Task: estimate the HSE06+D3(BJ) result for C3H20Cl2N2O5Pt in P-1 (at 2 GPa).
Answer: average volume per atom 8.1 Å³ per atom
As measured, C3H20Cl2N2O5Pt (P-1) at ambient pressure has a volume of 9.32 Å³/atom (150 K, diffraction).

Task: estimate the PET-OMAD-S (machine-learned potential) result for β-triberyllium dinitride (+2.4% biaxial strain in the (0001) plane).
Answer: average volume per atom 7.0 Å³ per atom
Experimentally, unstrained Be3N2 (Ia-3) has a volume of 6.75 Å³/atom (diffraction).

Task: estimate the r²SCAN result for Hf₃Ir₄Al₈ in Fm3̄m.
Answer: average volume per atom 15.6 Å³ per atom

Q: What does r²SCAN give for CaMgGa₂Al₂ in P3̄m1?
A: The average volume per atom is 20.0 Å³ per atom.

Q: What does PBEsol give for ZnCd₃S₄ in P4̄3m?
A: The average volume per atom is 23.2 Å³ per atom.

Task: estimate the PBEsol result for Sn₃Be₂Se₄Te in R3m.
Answer: average volume per atom 27.1 Å³ per atom

Task: estimate the PET-OMat-S (machine-learned potential) result for lanthanum aluminum germanide in I4₁md.
Answer: average volume per atom 23.7 Å³ per atom
Experimentally, it has a volume of 23.23 Å³/atom (diffraction).

Task: estimate the PBEsol result for In₃AlSb₂Te₆ in C2/m.
Answer: average volume per atom 29.6 Å³ per atom